We ran r2SCAN+U on LaO8P2V [C2, No. 5] (at 600 K) and found that its lattice thermal conductivity within one 100 nm grain (a) is 1.5 W/(m K), its lattice thermal conductivity within one 100 nm grain (b) is 2.1 W/(m K) and its lattice thermal conductivity within one 100 nm grain (c) is 1.3 W/(m K).
We ran r²SCAN on B6O18SnSr7 [R-3, No. 148] and found that its elastic constant (C11) is 108 GPa, its elastic constant (C12) is 31.3 GPa, its elastic constant (C13) is 51.4 GPa, its elastic constant (C33) is 154 GPa, its elastic constant (C44) is 43.4 GPa and its elastic constant (C14) is -2.6 GPa.
When C20H8O6 [I41md, No. 109] is calculated with r2SCAN+rVV10, the hole mass (in the ab plane) is 4.2 m_e and the hole mass (along c) is 8.2 m_e.
We ran r²SCAN on Ag3Ge2Sc3Si [P-62m, No. 189] and found that its sunlight absorbed by an opaque piece is 49 %, its daylight through a 10 nm film is 23 %, its width of hyperbolic range is 0.00 eV and its mean interband ε2 from 800 to 2500 nm is 24.
When Co4N [Pm-3m] (+0.8% biaxial strain in the (001) plane) is calculated with SevenNet-l3i5 (machine-learned potential), the lowest optical phonon at the zone centre (negative if imaginary) is 87.96 cm⁻¹.
When Mg vacancy in ilmenite-type MgSnO3 [R-3] is calculated with r2SCAN with HSE06 band edges, the emission width at 300 K (electron capture at charge -1) is 0.67 eV.
We ran r²SCAN on BaMg6Zn2 [P4/mmm, No. 123] and found that its states at the Fermi level per eV per atom of its element (Ba 5d) is 1.19 and its states at the Fermi level per eV per atom of its element (Zn 3d) is 0.006.
When Ag2GeTe3 [Cc, No. 9] is calculated with r2SCAN+rVV10, the mean Bader charge (Ag) is 0.14 e, the mean Bader charge (Ge) is 0.44 e and the mean Bader charge (Te) is -0.24 e.
We ran r²SCAN on Hf2NiSi3 [Fmmm, No. 69] and found that its states at the Fermi level is 0.17 per eV per atom.
When Fe2Pd3PtRh2 [Pmmm, No. 47] is calculated with PET-OMat-S (machine-learned potential), the lowest optical phonon at the zone centre (negative if imaginary) is 88.99 cm⁻¹.
When Ba2SnGeO6 [R-3m] is calculated with r²SCAN, the density is 7.17 g/cm³ and the cohesive energy is 5.21 eV/atom.
When cadmium substituting for tin in AgCu4Sn [F-43m, No. 216] (1 in 4) is calculated with PET-OMAD-S (machine-learned potential), the substitution energy is 0.1 eV.
Experiment gives As2Sr3 (phase not stated) a formation enthalpy of -147.3 kcal/mol (298 K). We ran GGA-PBEsol on As2Sr3 [P-3m1, No. 164] and found that its formation energy is -1.1 eV per atom.
When KLiPSbZn [P4/nmm, No. 129] is calculated with rev-vdW-DF2, the formation energy is -0.5 eV per atom.
We ran HSE06+SOC on p-type carriers in antimonselite (Sb2Se3) and found that its Seebeck coefficient at 600 K (doping 1e+18 per cm³) is 655 μV/K, its Seebeck coefficient at 600 K (doping 1e+19 per cm³) is 457 μV/K, its Seebeck coefficient at 600 K (doping 1e+20 per cm³) is 260 μV/K and its Seebeck coefficient at 600 K (doping 1e+21 per cm³) is 93 μV/K.
We ran r²SCAN on Sr14Al8Ge3 [R-3] and found that its electrons per atom (filled shells, Al 3p) is 2.9, its band centre from the valence band top (filled shells, Al 3p) is -1.44 eV, its electrons per atom (filled shells, Ge 4s) is 1.7, its band centre from the valence band top (filled shells, Ge 4s) is -7.05 eV, its electrons per atom (filled shells, Ge 4p) is 4.4 and its band centre from the valence band top (filled shells, Ge 4p) is -0.73 eV.
As measured, BN (hexagonal layered, P63/mmc) has a smallest direct gap of 6.36 eV (film, 300 K, photocurrent excitation spectroscopy). When BN [F-43m] is calculated with PBE0-1/3, the computed smallest direct gap is 12.17 eV.
We ran r²SCAN on Ca2Fe2O5 [Pnma, No. 62] and found that its elastic constant C33 is 225 GPa, its elastic constant C44 is 67.4 GPa and its elastic constant C66 is 64.1 GPa.
When C4H4CdN10 [Pbcn, No. 60] is calculated with r2SCAN+rVV10, the mean electron effective mass is 4.40 electron masses.
When NaRbS3Ti [Cmcm, No. 63] is calculated with r2SCAN+rVV10, the volume is 26 Å³ per atom.
We ran r²SCAN on B12Fr2H12 [Fm-3, No. 202] and found that its nearest neighbours (B–H) is 1.20 Å and its nearest neighbours (Fr–H) is 3.20 Å.
We ran r²SCAN on La3Mg2Al [P4/mmm] and found that its resistivity times mean free path along worst axis is 37.6 ×10⁻¹⁶ Ω m².
We ran r2SCAN+U+rVV10 on the (100) surface of MnSeO4·5H2O [P-1, No. 2] (O termination above H and SeO2H2) and found that its mean surface energy is 0.40 J/m² and its mean tensile surface stress averaged over directions is 0.2 N/m.
We ran PBEsol+SOC on alpha-Bi2Pd and found that its resistivity at 300 K is 44 μΩ cm.